1. Sn2GeSe6 (space group C2/m), sheet, 1 layer: PBE+D3(BJ) cleavage energy 0.37 J/m²
2. Si: silicon with 1 B added and 3 Si removed, in charge state −1, structure 964f73: PBEsol energy from the start -0.33 eV
3. VOF3 (space group P-421m): PBE+D3(BJ) density 3.017 g/cm³, mean distance to the nearest neighbour 1.728 Å, lattice constant a 8.162 Å, lattice constant c 4.096 Å, shortest distance from V to another atom 1.593 Å [experiment: VOF3 (phase not stated): density 2.459 g/cm³ (293 K, pycnometry)]
4. C15 HfZn2 (space group Fd-3m), +1.6% (001) biaxial strain: DFT-PBEsol resistivity times mean free path, ρλ (along c) 11.91 10⁻¹⁶ Ω m², energy relative to the unstrained cell 5.463 meV/atom, mean in-plane stress, positive in tension 3.363 GPa
5. Hf3GeO8 (space group P2/c): DFT-HSE06 calculated least direct gap 6.11 eV, calculated band gap with spin-orbit coupling 6.04 eV, density 8.99 g/cm³, energy above competing phases 47 meV/atom
6. β-cristobalite SiO2 (space group I-42d), +2% [001] uniaxial strain: DFT-r2SCAN calculated smallest direct gap 6.312 eV [experiment: unstrained SiO2 (P42/mnm): optical gap 8.75 eV (single crystal, 290 K, optical absorption threshold)]
7. HfSiC2 (space group P3m1), under uniaxial strain of -2.4% in the [1-100] direction, other dimensions fixed: DFT-PBEsol mean distance to the nearest neighbour 1.927 Å, shortest distance from Si to its first shell of neighbours 1.841 Å, longest distance from Si to its first shell of neighbours 1.992 Å
8. InBr (space group Cmcm): HSE06+D3 energy of formation -0.68 eV per atom [experiment: formation enthalpy -175 kJ/mol, or -0.907 eV/atom (TlI type)]